Formula; Space group; Case; Method; Result; expt.
Ga4Sb3As; P-43m, no. 215; O on the As site, optimal growth conditions for forming the defect; r²SCAN+rVV10 with HSE06 band edges; "formation energy in the +1 charge state with the Fermi level at the valence band maximum 2.83 eV; formation energy in the 0 charge state with the Fermi level at the valence band maximum 3.06 eV; formation energy in the -1 charge state with the Fermi level at the valence band maximum 3.36 eV"; -
DyIrGe; Pnma; -; r2SCAN meta-GGA; "interband ε2 at 3 eV 14; interband ε2 at 5 eV 9.4"; -
chrome carbide (Cr3C2); Cmcm, no. 63; +2.4% uniaxial strain parallel to [010]; HSE12; calculated electronic band gap 0.00 eV; unstrained Cr3C2 (Pnma): band gap = 0 eV (metallic, no gap)
Ni3Zn2Al2; R-3m, no. 166; -; r2SCAN meta-GGA; "EFG Vzz (Zn) -4.31 ×10²¹ V/m²; zinc electric field gradient (EFG) asymmetry parameter 0.00; magnitude of the Zn quadrupole coupling constant 12.7 MHz; max. NQR freq. (Zn) 3.82 MHz; EFG Vzz (Al) 2.48 ×10²¹ V/m²; aluminum electric field gradient (EFG) asymmetry parameter 0.00"; -
ZnNbF6; P312, no. 149; -; r2SCAN meta-GGA; "maximum phonon frequency 660 1/cm; phonon band center 268 1/cm; Debye temperature from the mean phonon frequency 515 K; widest phononic band gap 22 1/cm; vibrational zero-point energy 49.9 meV/atom; cV(298 K) 0.621 J/(g K)"; -
KNbO3–Ba0.5Pb0.5Ti0.75Ge0.25O3 heterointerface, strained to Ba0.5Pb0.5Ti0.75Ge0.25O3 (001); -; -; a dielectric-dependent hybrid + SOC; "VBO (KNbO3 relative to Ba0.5Pb0.5Ti0.75Ge0.25O3) -0.822 eV; calculated band gap Eg of KNbO3 2.944 eV; calculated band gap Eg of Ba0.5Pb0.5Ti0.75Ge0.25O3 2.634 eV"; -
TlScS2; R-3m, no. 166; -; HSE06 hybrid DFT; "calculated min. direct gap 2.61 eV; calculated band gap in the presence of spin-orbit coupling 1.19 eV; calculated direct band gap with SOC 2.58 eV"; TlScS2 (P63/mmc): band gap = 1.51 eV (optical)
Nb2Se3; C2/m; -; r²SCAN+rVV10; "bare plasma frequency ωpl 1.05 eV; Fermi-surface rms average of vF 2.52 ×10⁵ m/s; λ × ρ0 126 ×10⁻¹⁶ Ω m²; minimum plasma energy ħω_p 0.61 eV; maximum plasma frequency 1.31 eV; resistivity × MFP along the best axis 86.7 ×10⁻¹⁶ Ω m²"; -
Cs2Te3; Cmc21; -2% uniaxial strain along [100]; HSE06@PBE; calculated lowest direct band-gap energy E_dir 1.201 eV; -
TaMnGa; Imma, no. 74; -; r2SCAN meta-GGA; mean atomic volume 14.9 Å³/atom; -
ZrTiZn10; C2/m; -; HISS; bulk modulus B 94 GPa; -
GaAlBi; P-1, no. 2; -; r2SCAN meta-GGA; "interband ε2 at 3 eV 15; interband ε2 at 5 eV 3.9"; -
MgZrCu4; F-43m, no. 216; -; DFT (PBEsol); "unscreened plasma energy averaged over polarisation directions 2.890 eV; direction-averaged ρλ 22.68 10⁻¹⁶ Ω m²; νH 0.292; longitudinal sound velocity vl (polycrystalline) 5.447 km s⁻¹; transverse sound velocity vt of the polycrystalline aggregate 2.950 km s⁻¹; Debye temperature from elastic wave velocities 405.8 K"; -
Na4GaBr5; C2/m; on the lattice of Na4GaI5; DFT-LDA; calculated lowest direct band-gap energy E_dir 3.419 eV; -
Nb3AsTe3; P63/m, no. 176; -; r2SCAN meta-GGA; energy below which phonons contribute half of the electrical resistivity at 77 K 12 meV; -
Ba2Mn2PuN6; R-3m, no. 166; -; r2SCAN meta-GGA; "N_5d(EF) of Ba in states/(eV·Ba atom) 0.035; N_3d(EF) of Mn in states/(eV·Mn atom) 0.16; N_6d(EF) of Pu in states/(eV·Pu atom) 0.036; N_5f(EF) of Pu in states/(eV·Pu atom) 0.63; N_2p(EF) of N in states/(eV·N atom) 0.031"; -
chromous chloride (CrCl2); P21/c, no. 14; -; r²SCAN+rVV10; "largest atom-resolved magnetic moment 3.47 μ_B; volume magnetization μ0M 0.73 T; energy of the lowest non-ferromagnetic order relative to the ferromagnetic state 18 meV per magnetic atom"; CrCl2 (Pnnm): ordered moment = 3.68 μB (for Cr, 4.2 K)
InGaN2; P-3m1, no. 164; in the unit cell of InAlN2; HSE06 hybrid DFT; calculated electronic band gap 1.67 eV; In0.5Ga0.5N (alloy, wurtzite, P63mc): band gap = 1.75 eV (film, 295 K, optical absorption)
In3Al2PSb4; Cm, no. 8; (010) facet, film 4.4 angstroms in thickness; r2SCAN meta-GGA; "average distance from each atom to its closest neighbor 2.565 Å; slab thickness between the outermost nuclei 3.205 Å; shortest interatomic contact 2.286 Å"; -
Mg6CoVO8; P4/mmm, no. 123; -; r²SCAN+U; "energy above the convex hull 71 meV/atom; density ρ 4.20 g/cm³"; -
melt-quenched amorphous As53Se17.4Te29.6; -; -; a learned potential; "density ρ 4.909 g/cm³; total atom concentration 32.405 atoms/nm³; average coordination number Z 2.583"; -
Ca2Ni2Ge; -; (100) film, about 9 Å thick (on the ordered crystal's own axes), with Li for the outermost Ca; DFT (PBEsol); electronic density of states near the Fermi level (within about 0.2 eV) 0.692 states/eV per atom; -
Na2SrNpF8; I-4m2; -; r2SCAN meta-GGA; "energy offset ΔE to the next same-spin valence band 0.00 eV; energy separation between the spin-up and spin-down valence-band maxima 2.62 eV"; -
Mo6Cr7; R-3m, no. 166; -; r2SCAN meta-GGA; resistivity × MFP, worst axis 14.5 ×10⁻¹⁶ Ω m²; -